Calculated properties

At the DD-r2SCANH with spin-orbit coupling level, Al3GaN4 (Pm) shows a calculated band gap of 5.82 eV. When Al0.75Ga0.25N (alloy, wurtzite, P63mc) is measured, the band gap is 5.25 eV (film, 300 K, deep-UV photoluminescence).